Simulation summary

Compound & Symmetry & System & Functional & Remark & Result & experiment \\
\hline
BaMgPt2Sn & I-4m2 & - & r2SCAN & - & CIE 1976 lightness 75; CIELAB a* (+ red, − green) 6; b* 10; CIE 1976 a,b chroma 11 & - \\
Ba2InSbSe5 & Cmc21 & In on Sb's site & r2SCAN+rVV10 with HSE06 band edges & further charges may be stable; By its imaginary polar vibration the perfect crystal would distort at 0 K, and these numbers are for the undistorted form & 300 K emission peak width (FWHM) for capture of a VBM hole by the -2 charge state 0.42 eV & - \\
CaHfO2 & R3m & - & HSEsol & - & calculated direct band gap 1.87 eV; volumetric mass density 8.61 g/cc; energy above the lowest-energy combination of other phases 307 meV/atom & - \\
Sr4As2O & I4/mmm & - & r2SCAN+SOC & - & Seebeck coefficient S_a of the undoped material at 900 K -489 μV K⁻¹; intrinsic Seebeck coefficient along the c axis at 900 K -359 μV K⁻¹ & - \\
CdHg5Se2Te4 & C2 & - & r2SCAN & - & highest Gamma-point phonon wavenumber of the calculated cell 166.6 1/cm; E_mix (ref. Hg3SeTe2 and Cd3SeTe2, both I-4m2) -1.367 meV/atom & - \\
Sb2STe2 & C2/m & - & rev-vdW-DF2 & - & volume 32.5 A^3/atom & - \\
TiMn & Pm-3m & - & r2SCAN & - & bulk modulus B 85 GPa & - \\
Fm-3m Pt(110) on R-3m Bi(0001), fit 2 & - & - & r2SCAN+rVV10 & - & separation work 2.54 J/m^2; minimum distance across the interface d_min 2.65 Å; Φ(film) − Φ(substrate) 1.29 eV & - \\
PdAs2S4 & P21/c & - & r2SCAN+rVV10 & - & formation energy from the elements -0.22 eV per atom & - \\
LuFe4B & P6/mmm & neutral Lu(Fe) (12-fold site), 36-atom supercell, referenced to the pure elements & r2SCAN+rVV10 & doubtful: it includes the strain energy of another functional's geometry & E_form 2.52 eV & - \\
AgSc(CO3)2 & C2/c & holes & HSE06+SOC & The holes are so heavy that they may hop rather than move in bands, which the calculation assumes & 600 K Seebeck coefficient when doped to 1e+18 carriers per cubic centimeter 822 μV K⁻¹; 600 K Seebeck coefficient when doped to 1e+19 carriers per cubic centimeter 623 μV K⁻¹; 600 K Seebeck coefficient when doped to 1e+20 carriers per cubic centimeter 425 μV K⁻¹; 600 K Seebeck coefficient when doped to 1e+21 carriers per cubic centimeter 224 μV K⁻¹ & - \\
Rh(001) in contact with LiCl(110) & - & - & r2SCAN+rVV10 & - & interfacial separation 2.41 Å & - \\
Sc2Ni6B & Fm-3m & - & r2SCAN & - & μ_0M 0.092 T; Fermi-level spin polarization 48 % & - \\
SnBrCl & Pnma & - & HSE06 & - & calculated direct band gap 3.40 eV; bandgap calculated with spin–orbit coupling (SOC) 3.33 eV; calculated minimum direct band gap with spin-orbit coupling 3.33 eV & - \\
MgZnPtO4 & Imma & holes & HSE06+SOC & - & 900 K Seebeck coefficient when doped to 1e+18 carriers per cubic centimeter 722 μV K⁻¹; 900 K Seebeck coefficient when doped to 1e+19 carriers per cubic centimeter 524 μV K⁻¹; 900 K Seebeck coefficient when doped to 1e+20 carriers per cubic centimeter 328 μV K⁻¹; 900 K Seebeck coefficient when doped to 1e+21 carriers per cubic centimeter 146 μV K⁻¹ & - \\
C24H38Cu4I6N4O4 & P-1 & - & r2SCAN+rVV10 & - & Bader partial charge averaged over N sites -1.19 e; Bader partial charge averaged over H sites 0.09 e; Bader partial charge averaged over Cu sites 0.40 e; Bader partial charge averaged over C sites 0.30 e; Bader partial charge averaged over O sites -1.13 e; Bader partial charge averaged over I sites -0.51 e & - \\
Fe4STe3 & P4mm & - & TM & - & calculated electronic band gap 0.00 eV & - \\
Ag2Au6Sn & Imm2 & - & vdW-DF2 & - & DOS within ~0.4 eV of E_F 0.330 states/eV per atom; E_mix (ref. Au8Sn and Ag8Sn, both I4/mmm) -26.89 meV/atom & - \\
tetragonal yttrium orthotantalate & I41/a & Ta(i) & r2SCAN with HSE06 band edges & further charges may be stable & transition level (5+/4+) above E_v 2.78 eV; transition level (5+/4+) below E_c 3.27 eV; transition level (4+/3+) above E_v 3.07 eV; transition level (4+/3+) below E_c 2.99 eV; transition level (3+/+) above E_v 3.81 eV; transition level (3+/+) below E_c 2.24 eV & - \\
hcp argon & - & - & GW (G₀W₀@r2SCAN) & - & calculated minimum direct band gap 13.60 eV & Ar (fcc, Fm-3m): band gap = 14.19 eV \\
Fe2Pt2Cu3 & C2/m & - & r2SCAN & - & shear modulus 56.7 GPa; Young modulus 154 GPa; ν 0.36; volumetric mass density 12.7 g/cc; K 185 GPa; universal anisotropy index A^U 1.7 & - \\
VCoNi & Cmcm & - & r2SCAN & - & magnetization M 0.00 μB/atom & - \\
Ni3Cu2Pt & C2/m & - & PBEsol & - & volume 11.6 A^3/atom & - \\
CdGaAsS & R3m & S(As) & HSE06 & - & donor level (+/0) above E_v 1.39 eV; donor level (+/0) below E_c 0.00 eV & - \\
Bi8Te3 & R-3m & - & r2SCAN+rVV10 & without scattering by electrons; metallic, and in good metals electrons carry most of the heat; the lattice part leaves out scattering by electrons, so may be too high & direction-averaged phonon thermal conductivity of the isotopically pure crystal at room temperature from the Boltzmann transport equation with r2SCAN 1.56 W/m·K & - \\
BaRh2SnP & I4mm & - & r2SCAN & - & shear modulus 40.9 GPa; Young modulus 103 GPa; ν 0.26; volumetric mass density 7.22 g/cc; K 68.2 GPa; universal anisotropy index A^U 0.80 & - \\
HgCd2Te2Se & Cmc21 & - & r2SCAN+rVV10 and r2SCAN & signs depend on the cell's orientation & e15 coefficient -0.10 C/m²; e24 coefficient -0.07 C/m²; e31 coefficient -0.24 C/m²; e32 coefficient -0.18 C/m²; e33 coefficient 0.18 C/m² & - \\
BaMnF6 & R-3m & - & r2SCAN+U & has imaginary modes; without LO-TO splitting & highest-frequency Γ mode without LO–TO splitting 612 1/cm & - \\
PbAlBrCl4 & C2/m & - & r2SCAN+rVV10 & - & EFG V_zz (Br) -18.5 ×10²¹ V/m²; electric field gradient asymmetry η at the bromine nucleus 0.40; Br quadrupolar coupling magnitude 138 MHz; highest NQR transition frequency for Br 70.7 MHz & - \\
KCu3S2 & C2/m & - & BEEF-vdW & - & calculated direct band gap 0.62 eV & band gap = 1.46 eV (powder, UV-vis absorption) \\
LaZnFeSnO6 & Pc & - & r2SCAN+U and HSE06 & - & static k value 18.7 & - \\
Cs5AsP4S12 & P42/m & - & r2SCAN+rVV10 & - & bulk modulus B 14 GPa & - \\